Computed values

Formula, Space group, System, Theory, Remark, Result, experiment
FeNi₁₀Pt, C2/m, -, PBEsol+SOC, -, magnetization M 0.8 μ_B/atom, -
tetragonal InPS₄(100) on top of tetragonal CdZnTe₂(001) [zincblende (100)], -, -, r²SCAN+rVV10, -, work of separation 0.15 J/m2; shortest interatomic distance across the interface 2.46 angstrom; interface dipole -0.49 eV, -
CoSbS, P213, -, r2SCAN, -, mean vibrational wavenumber of the Co sublattice 236 cm⁻¹; mean vibrational wavenumber of the Sb sublattice 154 cm⁻¹; mean vibrational wavenumber of the S sublattice 289 cm⁻¹, -
ScIn(BO3)2, R-3, (10-14) surface, r2SCAN, -, valence band maximum below the vacuum level 7.1 eV, -
BaO₂, C2/c, -, r2SCAN, -, mean atomic volume 17 A^3/atom, BaO2 (I4/mmm): volume 16.33 Å³/atom (diffraction)
O₄SrV₂, Cmcm, on the lattice of CaV2O4, PBEsol, -, B0 262 GPa, -
CrF₅In, Immm, -, HSE06, -, maximum absolute local magnetic moment on Cr (atomic-sphere integration) 3.10 μB, -
AlBiO₃, P4mm, -, r2SCAN, has imaginary modes, ε∞ 5.22; RI 2.29; birefringence 0.309; optical reflectivity at photon energies below Eg 0.153; electronic polarizability volume 8.24 Å³ per formula unit; highest polar LO phonon frequency 781 cm⁻¹, -
Ir₃Mg₂Nb, Cmmm, -, r2SCAN, -, Fermi-level DOS including spin-orbit effects 0.20 per eV per atom; E_coh (SOC) 5.39 eV atom⁻¹, -
Au₃CuIn, Pmmn, -, r2SCAN, -, magnitude of e²qQ/h at the In site 215 MHz; maximum indium nuclear quadrupole resonance (NQR) frequency 34.5 MHz, -
HfRuAl2, F-43m, -, PET-OMAD-S (machine-learned potential), -, lowest optical-branch frequency at the BZ center (negative for an imaginary mode) 133.9 cm⁻¹, -
F₈SnSr₂, C2/m, "Nb_Sn center, 1 in 4", HSE06, -, calculated largest energy gap near the Fermi level 4.162 eV; calculated HOMO-LUMO gap 2.694 eV; total magnetic moment per cell 1 μB, -